Calculated properties

compound, space group, case, expt., theory, remark, result
Al2AsSb, "P-4m2, #115", +2% biaxial strain parallel to (001), -, PBE, -, lowest optical phonon at the zone centre (negative if imaginary) 82.39 cm⁻¹
RaPb2F6, Immm, -, -, r²SCAN+rVV10, -, lowest optical vibration 42 cm⁻¹; top vibration frequency 331 cm⁻¹
YThW2N6, "Imm2, #44", -, -, PBE, -, density 10.41 g/cm³; energy above competing phases -50 meV/atom; cohesive energy 6.93 eV/atom; states at Fermi level 0.16 per eV per atom
HfSiN2O, "Cc, #9", -, -, r²SCAN+rVV10, doubtful, hole mass (harmonic mean over directions) 1.855 m_e
W3MoSi8, P2/m, "Mn substituting for W (site 1 of 2), 1 in 6", -, PBEsol, -, lattice constant a 4.490 Å; lattice constant b 4.502 Å; lattice constant c 7.794 Å; mean distance from the doped site to its 10 nearest neighbours 2.554 Å; change in volume per atom -1.556 %
Sr3Mg3CuHg2, "P-62m, #189", -, -, "a learned potential, at 300 K with vibrations, on a structure that the potential relaxed and DFT didn't", -, volume at 300 K with vibrations by a learned potential 28.29 Å³ per atom
3C-silicon carbide, -, uniaxial strain ε = +3% along [111], "unstrained SiC (3C, F-43m): hole mobility 40 cm²/(V s) (300 K, maximum); unstrained SiC (F-43m): electron mobility 800 cm²/(V s) (295 K, Hall mobility)", PBEsol on HSE06 bands with spin–orbit coupling, -, "electron mobility at 300 K (mean over directions) 1718 cm²/(V s); electron mobility at 300 K (along the stress) 1806 cm²/(V s); electron mobility at 300 K (across the stress, on average) 1674 cm²/(V s); hole mobility at 300 K (mean over directions) 241.2 cm²/(V s); hole mobility at 300 K (along the stress) 77.25 cm²/(V s); hole mobility at 300 K (across the stress, on average) 323.2 cm²/(V s)"
Mo4MnSiB2, "I4/mcm, #140", -, -, r2SCAN, -, calculated band gap 0.00 eV
Sr2CuO2Cl2 (strontium copper oxychloride), "I4/mmm, #139", "double counting: following, kelvin: 600", -, PBEsol+DMFT at 600 K, -, "magnetic ions' share of the states at the poorer edge of the gap by DMFT, taken as 0 if there is no gap or a wide band sets it 56 %"
LaSbSe, "P4/nmm, #129", -, -, rev-vdW-DF2, -, net magnetic moment 0.00 μB per atom
LiScIrGa, "F-43m, #216", -, -, linear response in PBEsol, -, electron-phonon coupling λ 0.55
tetragonal bismuthyl iodide, "P4/nmm, #129", -, band gap 1.79 eV (matlockite (PbFCl) type), HSE06 with spin-orbit coupling, -, band gap with spin-orbit coupling in HSE06 1.89 eV; spin splitting at the valence edge in HSE06 0.000 meV; Rashba coefficient of the valence edge in HSE06 0.00 eV Å; spin splitting at the conduction edge in HSE06 0.000 meV; Rashba coefficient of the conduction edge in HSE06 0.00 eV Å; valley splitting of the valence edge in HSE06 0.000 meV
wurtzite SiGe, P63mc, "(10-10) surface, 10.2 Å film, hydrogen-capped", "Si0.5Ge0.5 (alloy, amorphous): optical gap 1.45 eV (film, hydrogenated a-Si,Ge:H, about 50 at.% Ge, glow discharge, Tauc plot)", PBEsol, -, calculated band gap 0.74 eV
KLaTe2, "R-3m, #166", -, -, HSE06, -, calculated band gap 2.25 eV
Fe9Co4Si3, "R-3m, #166", -, -, r2SCAN, -, formation energy -0.28 eV per atom
Hg4BClF3, "P1, #1", -, -, r²SCAN+rVV10, -, width of the clear window above the lowest plasmon 1.45 eV; width of the hyperbolic range of photon energy 4.17 eV; chroma C* 1; lightness L* 71; redness a* 0.00; yellowness b* -1
InHfS2, "P6_3/mmc, #194", -, -, r2SCAN, -, volume 23.7 Å³ per atom
CsKSn2O3, "R32, #155", start: HSE06, -, derived from G0W0 from HSE06, -, widening of HSE06's gap by G0W0 0.98 eV
Sr2GaTaO6 (strontium gallium tantalate), "I4/m, #87", -, -, PBE, -, lowest optical phonon at the zone centre (negative if imaginary) -25.98 cm⁻¹; mean electronic relative permittivity 4.523; long-wavelength refractive index (mean over directions) 2.127; birefringence (extraordinary less ordinary index) 0.013
rock-salt BaSe, Fm-3m, +0.5% biaxial strain in the (001) plane, unstrained BaSe (Fm-3m): band gap 3.58 eV, r²SCAN+D4, -, calculated band gap 2.37 eV
PbV2O6 (lead metavanadate), "C2/c, #15", -, "PbV2O6 (Pnma): formation enthalpy -1842 kJ/mol, or -2.121 eV/atom (room-temperature solution calorimetry)", r²SCAN+rVV10, -, formation energy -2.30 eV per atom
AgCuAl2, "P-6m2, #187", -, -, EAM (force field), doubtful: it relaxed to a cell whose proportions differ from the given one's by over 8%, elastic constant C44 21.32 GPa; Poisson's ratio (Hill average) 0.371; longitudinal speed of sound in a polycrystal 4.867 km/s; transverse speed of sound in a polycrystal 2.205 km/s; elastic Debye temperature 296.1 K
Ti2TaC2N, "P-3m1, #164", -, -, PET-OMAD-S (machine-learned potential), -, volume 10.1 Å³ per atom
GaB2N2P, "I-4m2, #119", -, -, LDA, doubtful, mean electronic relative permittivity 7.482; long-wavelength refractive index (mean over directions) 2.735
LaAuSn, "P6_3mc, #186", -, -, vdW-DF-C09, doubtful, density of states within about 0.2 eV of the Fermi level 0.125 states/eV per atom
Bi2GeTe4, "R3m, #160", -, -, rev-vdW-DF2, -, net magnetic moment 0.00 μB per atom
AgCrGeS4, P2/m, -, -, r2SCAN, -, net magnetic moment 0.00 μB per atom
CaPtZn4Si2, "P4/mmm, #123", -, -, r2SCAN, -, volume 17.6 Å³ per atom
AgAl3, "Pm-3m, #221", -, -, PBEsol, without LO-TO splitting, highest zone-center phonon frequency 286 cm⁻¹
KBrO3 (potassium bromate), "R3m, #160", -, density 3.24 g/cm³, r2SCAN, -, density 3.28 g/cm³; cohesive energy 2.81 eV/atom
BaSrIn4P4, "P-3m1, #164", -, -, r2SCAN, -, electronic permittivity by r2SCAN 10.55
TaP, I41md, -, "a = 3.319, c = 11.341 Å (NbAs type), density 11.15 g/cm³ (tetragonal)", PBEsol, -, lattice constant a 3.311 Å; lattice constant c 11.29 Å; density 11.38 g/cm³; mean distance to the nearest neighbour 2.511 Å